Simulation summary

When Au₈Si (gold silicide) in I4/mmm is calculated with r2SCAN, the interband ε2 (0.5 eV) is 98, the interband ε2 (0.75 eV) is 81, the interband ε2 (1 eV) is 43, the interband ε2 (1.25 eV) is 21, the interband ε2 (1.5 eV) is 16 and the interband ε2 (2 eV) is 7.8.

When 121Sb Mössbauer spectroscopy of Ag₂GeSbTe₄ in P2/m is calculated with r²SCAN+rVV10, the isomer shift against InSb (Sb) is -4.88 mm/s, the quadrupole coupling (Sb) is 0.51 mm/s, the field gradient Vzz (Sb) is -1.17 ×10²¹ V/m² and the field gradient's asymmetry (Sb) is 0.73.

We ran r2SCAN on pyrochlore praseodymium zirconate and found that its bulk modulus is 174 GPa.

When holmium(III) sulfide (Ho₂S₃) in P2₁/m is calculated with r2SCAN, the elastic constant (C46) is 0.0 GPa.

When WGe2 on H-terminated diamond(111) is calculated with r2SCAN, the interface energy is 0.31 J/m².

When Ca₂Au₄Al₃Sn intermetallic in P4̄m2 is calculated with r2SCAN, the states at the Fermi level is 0.38 per eV per atom.

We ran r2SCAN on CaBe2Ge2-type YIr₂Si₂ and found that its mean Bader basin volume (Y) is 14.3 Å³, its mean Bader basin volume (Ir) is 23.8 Å³ and its mean Bader basin volume (Si) is 10.5 Å³.

We ran r2SCAN on Hf₃NiAu₂Al₃ intermetallic in P6̄2m and found that its field gradient Vzz (Hf) is -13.9 ×10²¹ V/m², its field gradient's asymmetry (Hf) is 0.87, its quadrupole coupling size (Hf) is 1135 MHz, its highest NQR line (Hf) is 223 MHz, its field gradient Vzz (Ni) is -2.02 ×10²¹ V/m² and its field gradient's asymmetry (Ni) is 0.00.

We ran r²SCAN+U on Li₃FeV(P₂O₇)₂ in P1 and found that its volume is 11.7 Å³/atom.

We ran r2SCAN on La₃MgAl₂O₉ (lanthanum magnesium aluminum oxide) in P3̄m1 and found that its magnetisation is 0.069 T and its spin polarisation at Fermi level is -92 %.

When LiPtInO₄ (lithium platinum indium oxide) in Imma is calculated with r2SCAN, the electron mass (along c) is 0.54 m_e, the electron mass (along b) is 0.67 m_e and the electron mass (along a) is 0.82 m_e.

When KLiTlBr₃ (potassium lithium thallium bromide) in P2₁/m is calculated with r²SCAN + SOC, the valence spin splitting is 0.00 meV, the valence spin splitting coefficient α is 0.00 eV Å, the conduction spin splitting is 0.00 meV and the conduction spin splitting coefficient α is 0.00 eV Å.

We ran HSE06 on barium zinc pyrovanadate (BaZnV₂O₇) in P2₁/c and found that its computed band gap is 4.74 eV.

When fluorite-type PtAl2 in Fm-3m is calculated with HSE12s, the lowest optical phonon at the zone centre (negative if imaginary) is 235.6 cm⁻¹.

We ran r²SCAN+U on BiFe(BO₃)₂ in R3̄ (temperature: 600 K) and found that its lattice thermal conductivity is 2.7 W/(m K), its isotopically pure lattice thermal conductivity is 2.7 W/(m K), its lattice thermal conductivity in 100 nm grains is 2.3 W/(m K), its lattice thermal diffusivity is 0.83 mm²/s, its isochoric heat capacity is 3.27 MJ/(m³ K) and its heat capacity weighted anharmonic linewidth percent of frequency is 5.2.

When Co on Cd's site in chalcopyrite CdSiAs2 in I-42d is calculated with r²SCAN with HSE06 band edges, the unpaired electrons (charge 0) is 3 and the unpaired electrons (charge -1) is 2.

When KAg2SbS4 in I-42m is calculated with PBE0, the lattice constant a is 6.814 Å and the lattice constant c is 8.989 Å. In the lab, it shows a = 6.886, c = 8.438 Å (diffraction).

We ran r2SCAN on Y₃Rh₂Ga₄ intermetallic in C2/m and found that its states at the Fermi level per eV per atom of its element (Y 4d) is 0.56, its states at the Fermi level per eV per atom of its element (Rh 4d) is 0.60, its states at the Fermi level per eV per atom of its element (Ga 4s) is 0.032 and its states at the Fermi level per eV per atom of its element (Ga 4p) is 0.49.

We ran r2SCAN on ordered ScTe₀.₅S₀.₅ in R3m (+2% isotropic strain within the (112̄0) plane) and found that its lowest optical phonon at the zone centre (negative if imaginary) is 131.5 cm⁻¹.

When a (100)-oriented surface of Ba₂Ag₂CoO₂Se₂ in I4/mmm (6.0 Å thick) is calculated with HSE06, the surface ionization energy is 3.53 eV.

We ran r2SCAN on NaAsS₂ in P2₁/c and found that its field gradient Vzz (Na) is 0.65 ×10²¹ V/m², its field gradient's asymmetry (Na) is 0.61, its quadrupole coupling size (Na) is 1.64 MHz, its highest NQR line (Na) is 0.869 MHz, its field gradient Vzz (As) is -22.0 ×10²¹ V/m² and its field gradient's asymmetry (As) is 0.40.

When SrTa2O3(PO4)2 in R-3m is calculated with r2SCAN, the bulk modulus is 95 GPa.

When Sc₃Ir₂In intermetallic in P4/mmm is calculated with r2SCAN, the bulk modulus is 113 GPa.

When C₁₄H₁₈Ag₂Cl₄N₂ in C2/m (+3% isotropic strain within the (001) plane) is calculated with MACE-MPA-0+D3(BJ) (machine-learned potential), the volume is 11.6 Å³/atom.

We ran r2SCAN on URh3B in Pm-3m and found that its colour CIELAB (L*) is 75, its colour CIELAB (a*) is 5, its colour CIELAB (b*) is -3 and its colour CIELAB (C*) is 5.

We ran r2SCAN on YSc₃As₄ (yttrium scandium arsenide) in Cmmm and found that its reflectance (450 nm) is 40 %, its reflectance (550 nm) is 40 %, its reflectance (633 nm) is 42 % and its reflectance (650 nm) is 42 %.

We ran HSE06 + SOC on TlPt₂Se₃ (thallium platinum selenide) in P3̄m1 and found that its undoped Seebeck coefficient (a, 600 K) is -172 μV/K, its undoped Seebeck coefficient (a, 900 K) is -74 μV/K, its undoped Seebeck coefficient (c, 600 K) is 217 μV/K and its undoped Seebeck coefficient (c, 900 K) is 142 μV/K.

We ran r²SCAN + SOC on valence-band holes in defect chalcopyrite mercury gallium telluride in I4̄ (remark: The undoped crystal's own electrons and holes change the coefficient by 10 μV/K or more up to 10¹⁸ per cm³ at 900 K, and the second set's often at heavier doping and lower temperature too. Those values hang on the gap, and on giving electrons and holes the same relaxation time. r2SCAN usually makes a gap too narrow. HSE06 gives these bands a gap of 1.25 eV) and found that its Seebeck coefficient at 900 K (doping 1e+18 per cm³) is 530 μV/K, its Seebeck coefficient at 900 K (doping 1e+19 per cm³) is 417 μV/K, its Seebeck coefficient at 900 K (doping 1e+20 per cm³) is 241 μV/K and its Seebeck coefficient at 900 K (doping 1e+21 per cm³) is 103 μV/K.

We ran r²SCAN+U and HSE06 on Sr₃MnSn₂O₉ (strontium manganese tin oxide) in P3̄m1 (remark: has imaginary modes) and found that its electronic permittivity is 4.51, its refractive index is 2.12, its birefringence is 0.017, its reflectance below the gap is 0.130, its electronic polarisability is 24.2 Å³ per formula unit and its highest polar longitudinal frequency is 849 cm-1.

When MgPb₇SSe₇ in P3m1 is calculated with r2SCAN, the density is 6.211 g/cm³, the mean distance to the nearest neighbour is 2.892 Å, the lattice constant a is 5.111 Å, the lattice constant c is 24.34 Å and the mean distance from the Pb site to its 4 nearest neighbours is 2.965 Å.

When SrYAu₂Ga₂ intermetallic in P3̄m1 is calculated with PET-OMat-S (machine-learned potential) (remark: without LO-TO splitting), the highest zone-center phonon is 175 cm-1.

When Li2CeP2 in P-3m1 is calculated with r²SCAN + SOC (remark: The undoped crystal's own electrons and holes change the coefficient by 10 μV/K or more up to 10¹⁸ per cm³ at 600 K and up to 10¹⁹ at 900 K, and the second set's often at heavier doping and lower temperature too. Those values hang on the gap, and on giving electrons and holes the same relaxation time. r2SCAN usually makes a gap too narrow. HSE06 gives these bands a gap of 1.36 eV), the undoped Seebeck coefficient with scattering by density of states (600 K) is 768 μV/K and the undoped Seebeck coefficient with scattering by density of states (900 K) is 544 μV/K.